Computed values

At the r2SCAN+rVV10 level, Fr<sub>2</sub>KAmCl<sub>6</sub> [Fm-3m] shows a mean Bader charge (Fr) of 0.90 e, a mean Bader charge (K) of 0.84 e, a mean Bader charge (Am) of 2.00 e and a mean Bader charge (Cl) of -0.77 e.
According to r2SCAN, BaZn2Ga3 [P6/mmm] has an electrons per atom (filled shells, Ga 4p) of 2.7 and a band centre from the Fermi level (filled shells, Ga 4p) of -3.20 eV.
At the r2SCAN level, Hf<sub>5</sub>C<sub>4</sub>As [Immm] shows a density of states within about 0.2 eV of the Fermi level of 0.155 states/eV per atom, a shear modulus (Hill average) of 156.6 GPa, a Young's modulus (Hill average) of 375.6 GPa, a Poisson's ratio (Hill average) of 0.199, a longitudinal speed of sound in a polycrystal of 5.868 km/s and a transverse speed of sound in a polycrystal of 3.596 km/s.
At the r2SCAN with HSE06 band edges level, Pr on In's site in Cu2InAlSe4 [I-4] (in the growth that favours it most) shows a formation energy with Fermi level at valence band top (charge 0) of 1.26 eV.
At the r2SCAN level, Ca<sub>2</sub>YNbO<sub>6</sub> [P2<sub>1</sub>/c] (300 K) shows a lattice thermal conductivity (a) of 2.6 W/(m K), a lattice thermal conductivity (b) of 2.6 W/(m K) and a lattice thermal conductivity (c) of 2.7 W/(m K).
According to r2SCAN+D3(BJ), Te<sub>2</sub>O<sub>2</sub>SeS [Pm] has a formation energy of -0.5 eV per atom.
According to LDA, CdSiP<sub>2</sub> [I-42d] (remark: doubtful: it includes the strain energy of another functional's geometry) has a formation energy of -0.2 eV per atom. In the lab, it shows a formation enthalpy of -108.8 kJ/mol, or -0.2819 eV/atom.
According to r2SCAN, NaCd<sub>4</sub>P<sub>3</sub> [R-3m] has a calculated least direct gap of 0.39 eV.
According to r2SCAN shifted to the HSE06 gap + spin-orbit coupling, Cs<sub>2</sub>Pb(CO<sub>3</sub>)<sub>2</sub> [R-3m] has a refractive index at long wavelengths of 1.75, an electronic permittivity of 3.06, a refractive index at 589 nm of 1.78, a birefringence at long wavelengths of 0.158, a birefringence at 589 nm of 0.173 and a Abbe number of 35.
At the r2SCAN level, CoV on amorphous ZrO2 (remark: a learned potential made the glass; this method failed a lab check: effective work function on HfO₂) shows an effective work function of 4.111 eV.
According to r2SCAN, SiCN<sub>2</sub> [Pmn2<sub>1</sub>] (+2% equibiaxial strain in (001)) has a static dielectric constant of 8.
According to r2SCAN, Ti<sub>5</sub>TaZn<sub>4</sub> [P4/mmm] has a plasma frequency of 1.87 eV, a rms Fermi velocity of 1.98 ×10⁵ m/s, a resistivity times mean free path of 30.4 ×10⁻¹⁶ Ω m², a lowest plasma frequency of 1.05 eV, a highest plasma frequency of 2.17 eV and a resistivity times mean free path along best axis of 23.2 ×10⁻¹⁶ Ω m².
According to r2SCAN, Sr<sub>2</sub>Mg<sub>17</sub> [P6<sub>3</sub>/mmc] has a permittivity at 633 nm (ε1) of -24 and a permittivity at 633 nm (ε2) of 15.
At the HSE06 level, RuGa<sub>3</sub> [P4<sub>2</sub>/mnm] (temperature: 300) shows a lattice thermal conductivity along c at 300 K by the Boltzmann equation in HSE06 of 6.05 W/(m K) and a rise in the lattice thermal conductivity in HSE06 at 300 K with one isotope of each element of 1.8 %. Experimentally, it has a thermal conductivity of 7 W/(m K) (300 K, less the electrons' part, lattice part).
According to r2SCAN, YNbO2(SeO3)2 [Cmce] has an energy above hull of 0.0 meV/atom, a cohesive energy of 5.33 eV/atom and a density of 4.77 g/cm³.
According to r2SCAN, Ag2HgSiSe2S2 [Fmm2] has a formation energy of -0.4 eV per atom.
At the r2SCAN level, Mg<sub>2</sub>Pd<sub>5</sub>Au<sub>5</sub> [C2/m] shows an elastic constant (C11) of 192 GPa, an elastic constant (C12) of 125 GPa, an elastic constant (C13) of 128 GPa, an elastic constant (C22) of 188 GPa, an elastic constant (C23) of 131 GPa and an elastic constant (C33) of 187 GPa.
According to r2SCAN, NaCa<sub>3</sub>RhO<sub>6</sub> [R-3c] has an electron density of states mass of 10 m_e, an effective density of conduction states at 300 K of 8.2e+20 per cm³, a distance to the next conduction band of its spin of 0.00 eV, a hole mass of 3.3 m_e, a hole density of states mass of 9.8 m_e and an effective density of valence states at 300 K of 7.7e+20 per cm³.
According to r2SCAN, wurtzite MgTe (-1% axial strain in the [11-20] direction) has a lowest optical phonon at the zone centre (negative if imaginary) of 40.93 cm⁻¹, a mean electronic relative permittivity of 4.954 and a long-wavelength refractive index (mean over directions) of 2.226.
At the r2SCAN level, the HfRh<sub>4</sub>Al<sub>3</sub> (10-11) surface [R-3m] (terminated by a half layer of Al, with Rh and Al beneath) shows a tensile surface stress averaged over directions of 2.2 N/m.
At the r2SCAN level, Pd<sub>4</sub>InSb [Pnma] shows a states at the Fermi level per eV per atom of its element (Pd 4d) of 0.15, a states at the Fermi level per eV per atom of its element (In 5s) of 0.071, a states at the Fermi level per eV per atom of its element (In 5p) of 0.27, a states at the Fermi level per eV per atom of its element (Sb 5s) of 0.065 and a states at the Fermi level per eV per atom of its element (Sb 5p) of 0.31.
At the HSE06 level, KPbRhO<sub>4</sub> [Imma] shows a calculated band gap of 1.6 eV.
According to r2SCAN with HSE06 band edges, the Sn<sub>Sb</sub> defect in half-Heusler DyPtSb (at the chemical potential limit most favorable to the defect) has a formation energy with Fermi level in mid gap of -0.44 eV.
At the r2SCAN level, Th<sub>3</sub>PN<sub>3</sub> [R-3] shows a gap slope with pressure of -16.9 meV/GPa, a calculated gap slope with log volume of 1.80 eV and a hydrostatic bulk modulus of 106 GPa.